Rb2CoAuO4 in #38 by r2SCAN+U → VB1–VB2 splitting in the spin channel of the VBM 0.01 eV
YCuAg in #12 by DFT-r2SCAN → stiffness matrix element C44 48.8 GPa, stiffness matrix element C55 32.7 GPa, stiffness matrix element C66 38.0 GPa, stiffness matrix element C15 2.5 GPa, stiffness matrix element C25 7.1 GPa, stiffness matrix element C35 -2.5 GPa
MgMo2Si2 in #127 by DFT-HSE06 → lowest Γ-point phonon frequency excluding acoustic modes (imaginary reported as negative) 163.1 cm^-1
In2AlCrO6 in #146 by r2SCAN+U and HSE06 → frequency of the highest polar LO mode 721 cm^-1
orthorhombic LaYO3 by an estimate of Ce³⁺'s light (PBEsol ΔSCF and a learned potential's force constants) → estimated ΔE_Stokes(Ce³⁺) 0.35 eV, est. emission FWHM per band (Ce³⁺ doublet, 300 K) 234 meV
Cd4Te3Se in #25, N-on-Te substitution, 2g site at (0, 0.26, 0.76), under growth conditions most favorable to the defect by r2SCAN+rVV10 with HSE06 band edges → formation energy (EF = Eg/2) 2.85 eV
K2AgSbO4 in #82, (001) biaxial strain, ε∥ = +2%, ε⊥ = 0 by r2SCAN+SOC → energy relative to the unstrained structure 4.964 meV per atom, mean in-plane normal stress in the tension-positive convention 2.074 GPa
TaCoIr2 in #123 by DFT-r2SCAN → magnetic moment per atom 0.00 μB per atom
BaHf(PO4)2 in #12 by DFT-r2SCAN → atomic volume 14.9 Å³ per atom
AlB2P3 in #156, P = 8 GPa by DFT-HSE06 → calculated Eg 0.46 eV
hexagonal Na3P (0001)/wurtzite-derived Zn2PN3 (100) interface by r2SCAN+rVV10 → work of separation W_sep 0.98 J m-2, minimum distance across the interface d_min 2.27 Å, interface dipole Δ -1.59 eV
orthorhombic Si2N2O (110)/tetragonal SnO2 (100) interface by r2SCAN+rVV10 → work of separation W_sep 2.05 J m-2, minimum distance across the interface d_min 1.66 Å, interface dipole Δ -0.45 eV